Computed values

With r²SCAN, we obtain for YNpIr3In (P-3m1, trigonal) a heat of formation of -0.69 eV/atom.

With GGA-PBE, we obtain for YAuH2 (P-6m2, hexagonal) a heat of formation of -0.30 eV/atom.

With GGA-PBE, we obtain for Mn3Pd2Pt (P4/mmm, tetragonal) a maximum magnetic moment on an individual atom of 3.79 μB, a magnetisation μ_0M of 0.00 T, an abs(P(E_F)) of 0.0 % and an energy by which FM order is favored over the best competing order of -284 meV per magnetic atom.

Calculations on GaAl2P2As (Cm) (+2% biaxial strain in the (001) plane) with GGA-PBE yield an E(ε) − E(0) of 8.966 meV/atom and a ⟨σ_∥⟩ (tension positive) of 3.254 GPa.

With GGA-PBE, we obtain for a neutral native germanium interstitial (Ge_i) in ordered Si0.5Ge0.5 (P3m1, trigonal) (32-atom cell) a calculated ε(lowest unoccupied) − ε(highest occupied) of 0.000 eV.

With MACE-MPA-0 (machine-learned potential), we obtain for zinc-site silver (Ag_Zn) in Mg2ZnS3 (Immm, orthorhombic) (1 in 5) an energy of substitution of 1.36 eV.

With LDA, we obtain for Cu2MgO4 (I41/a, tetragonal) a mass per unit volume of 5.55 g cm⁻³.

With r²SCAN, we obtain for NiGaO(PO4) (C2/c, monoclinic) a mass per unit volume of 4.70 g cm⁻³ and an atomization energy per atom of 5.17 eV/atom.

In experiments on ThTe (Pm-3m), the volume is 27.96 Å³/atom (diffraction). With r2SCAN+rVV10, we obtain for thorium monotelluride (ThTe) (P63/mmc, hexagonal) an average volume per atom of 31.2 Å³ per atom.

Calculations on HfO2 with an O vacancy on a threefold site next to Mg (Δμ(O) = −2 eV) with r2SCAN (Freysoldt) yield a thermal trap depth (1st electron) of 1.05 eV, an optical trap depth E_opt for the first electron of 2.09 eV, a U_eff of 0.739 eV and a binding energy of 1.77 eV.

Calculations on half-Heusler TaFeSb with PBEsol, fully quasi-harmonic yield a direction-averaged CLTE (PBEsol, full QHA, T = 300 K) of 6.5 ppm/°C.

With r²SCAN, we obtain for PbNiF6 (R-3, rhombohedral) a mass per unit volume of 5.91 g cm⁻³, an energy above the convex hull of competing phases of -38 meV/atom and an atomization energy per atom of 3.76 eV/atom.